Simulation summary

## tetragonal CaIr4LaSi4 (P4/mmm, No. 123)
r²SCAN results
elastic constant (C11): 313 GPa
elastic constant (C12): 123 GPa
elastic constant (C13): 84.8 GPa
elastic constant (C33): 210 GPa
elastic constant (C44): 102 GPa
elastic constant (C66): 144 GPa

## rhombohedral CoGa4LaNi2 (R-3m, No. 166)
r²SCAN results
electrons per atom (filled shells, Ni 3d): 8.9
band centre from the Fermi level (filled shells, Ni 3d): -2.02 eV
electrons per atom (filled shells, Ga 4s): 1.1
band centre from the Fermi level (filled shells, Ga 4s): -6.93 eV
electrons per atom (filled shells, Ga 4p): 2.3
band centre from the Fermi level (filled shells, Ga 4p): -3.64 eV

## hexagonal AgAuCa2P2 (P-6m2, No. 187)
r²SCAN results
electrons per atom (filled shells, Ag 4d): 9.8
band centre from the Fermi level (filled shells, Ag 4d): -6.03 eV
electrons per atom (filled shells, Au 5d): 9.6
band centre from the Fermi level (filled shells, Au 5d): -5.86 eV
electrons per atom (filled shells, P 3p): 4.6
band centre from the Fermi level (filled shells, P 3p): -3.64 eV

## C16 NiZr2 (I4/mcm, No. 140)
PET-OMat-S (machine-learned potential) results
volume: 18 Å³ per atom
lab value: volume = 18.32 Å³/atom (diffraction)